According to r2SCAN+rVV10, rhombohedral Pd6Te(0001) surface [R-3m] has a work function of 4.75 eV.

At the PBEsol level, hexagonal Sc2Fe3Al(10-10) surface [P6_3/mmc] (film 4.3 angstroms in thickness) shows a work function of 3.31 eV.

According to r2SCAN, monoclinic Ni3ZnB2(100) surface [C2/m] (Ni-terminated, with B beneath) has a work function of 4.56 eV.

According to r2SCAN, the (111) surface of CsCl-type MgPd [Pm-3m] has a work function of 4.02 eV.

According to r2SCAN, tetragonal Ti4CoBi2(110) surface [I4/mcm] (terminated by 2 Ti, with Bi beneath) has a work function of 3.87 eV.

According to r2SCAN, tetragonal LaCoSi(001) surface [P4/nmm] has a work function of 2.16 eV. Experiment gives LaCoSi (P4/nmm) a work function of 2.7 eV.

According to r2SCAN, cubic WMo2Re(110) surface [Fm-3m] has a work function of 4.74 eV.

At the r2SCAN level, hexagonal BaNi9P5(10-11) surface [P6_3/mmc] (Ni-terminated, with P beneath) shows a work function of 4.20 eV.

At the r2SCAN level, orthorhombic V3CoNi2Si3(140) surface [Amm2] shows a work function of 4.52 eV.

According to PBEsol, half-Heusler TiNiSb(110) surface (spin polarization neglected) has a work function of 4.40 eV.

At the r2SCAN level, orthorhombic Ti3ZnO(010) surface [Cmcm] (terminated by 2 Ti, with Ti beneath) shows a work function of 4.25 eV.

At the r2SCAN+rVV10 level, the (100) surface of Sc5Al3 [I4/mmm] (8.7 Å film) shows a work function of 3.52 eV.